tetragonal HfTiMoN (space group P4/nmm, tetragonal) was studied in r2SCAN, where its calculated bandgap energy equals 0.00 eV.
Within PBE+D3(BJ), a two-dimensional (2D) nanosheet of rhombohedral Bi2Te3 (space group R-3m, rhombohedral) (2-layer) is found to have a cleavage energy of 0.46 J m⁻².
Within r²SCAN+D3(BJ), a two-dimensional (2D) nanosheet of monoclinic TiPtSe2Te2 (space group Pm, monoclinic) (2-layer) is found to have a cleavage energy of 0.45 J m⁻².
Within r2SCAN, hcp Zn is found to have a ⟨vF⟩ of 15.16 10⁵ m/s, a direction-averaged Drude plasma frequency of 9.244 eV, an intraband plasma energy for polarisation parallel to the basal plane of 8.528 eV, an ωp ∥ c of 10.53 eV, a (ρλ)_avg over directions of 9.461 10⁻¹⁶ Ω m² and an in-plane ρ0 × λ (⊥ c) of 10.62 10⁻¹⁶ Ω m². Measurements on Zn (P63/mmc) find a plasma energy of 10 eV and a plasma energy of 10.01 eV.
hexagonal ZrP was studied in r²SCAN, from the optical spectrum, where its intraband plasma energy ħω_p equals 3.25 eV.
Within PET-MAD-S 1.6 (machine-learned potential), the neutral V_Se defect (site 2 of 5) in rhombohedral HfZr4Se10 (space group R-3m, rhombohedral) (45-atom supercell, elemental reference states) is found to have an E_f of 0.31 eV.
Within HSE06, tetragonal RbAuBr3 (space group I4/mmm, tetragonal) is found to have a calculated bandgap energy of 0.83 eV.
Within r²SCAN+rVV10, Bi4Te3SSe2 (space group Pm) (-3% uniaxial strain along [001]) is found to have a calculated bandgap energy of 0.65 eV.
Within r²SCANh, tetragonal AcO(N3) (space group P4/nmm, tetragonal) is found to have a calculated minimum vertical gap between the valence and conduction bands of 5.56 eV, a density ρ of 6.09 g/cc and an energy above the convex hull of competing phases of 42 meV/atom.
V2W15P3 (space group Amm2) was studied in r2SCAN, where its density ρ equals 16.08 g/cc and its energy above the convex hull of competing phases equals 34 meV/atom.
Within r2SCAN, monoclinic K3VO3S (space group P2_1/m, monoclinic) is found to have a density ρ of 2.49 g/cc, an energy above the convex hull of competing phases of -30 meV/atom and a cohesive energy per atom of 4.51 eV/atom.
Within HSE06, trigonal ThCu2P2 (space group P-3m1, trigonal) is found to have a calculated bandgap energy of 0.35 eV.
Within HSE06, Cs4TlBr5 (space group C2/m) is found to have a calculated minimum vertical gap between the valence and conduction bands of 5.01 eV.
Within PBEsol, hexagonal MgSc3B8 (space group P6/mmm, hexagonal) is found to have a V/N of 9.8 Å^3/atom.
monoclinic Y4C4I3 (space group C2/m, monoclinic) was studied in r²SCAN+rVV10, where its density ρ equals 5.21 g/cc, its energy above the convex hull of competing phases equals 14 meV/atom, its cohesive energy per atom equals 5.73 eV/atom and its DOS at EF equals 0.19 per eV per atom.
trigonal GeSi3 (space group P3m1, trigonal) was studied in PBE, where its V/N equals 21.3 Å^3/atom.
Within PBE, cubic K3IO (space group Pm-3m, cubic) is found to have a V/N of 31.0 Å^3/atom. When it is measured, the volume is 29.49 Å³/atom (diffraction).
trigonal Tl2TiF6 (space group P-3m1, trigonal) was studied in r2SCAN, where its formation enthalpy equals -3.00 eV/atom.
Within r2SCAN, orthorhombic Eu2(OH)F3 (space group Pmn2_1, orthorhombic) is found to have a density ρ of 6.89 g/cc, an energy above the convex hull of competing phases of 52 meV/atom and a cohesive energy per atom of 5.04 eV/atom.
TaWGe (space group P3m1) was studied in PET-MAD-S 1.6 (machine-learned potential), where its bulk modulus K equals 179 GPa.
A two-dimensional (2D) nanosheet of CoTe2 (bilayer, 180° twist, Te on top of Te) was studied in LDA, where its average DOS within approximately ±0.2 eV of the Fermi level equals 0.626 states/eV per atom.
orthorhombic U2Ni3Si6 (space group Cmmm, orthorhombic) was studied in r2SCAN, where its V/N equals 15.3 Å^3/atom.
epsilon-Ti2N (space group P42/mnm) (+1.5% uniaxial strain along [100]) was studied in MACE-MPA-0 (machine-learned potential), where its V/N equals 12.4 Å^3/atom. As measured, unstrained Ti2N (P42/mnm) has a volume of 12.37 Å³/atom (diffraction).
Within r²SCAN+U, monoclinic Na2NiAlO4 (space group P2/m, monoclinic) (remark: the magnetic order is undecided) is found to have a total magnetic moment per atom of 0.12 Bohr magnetons per atom.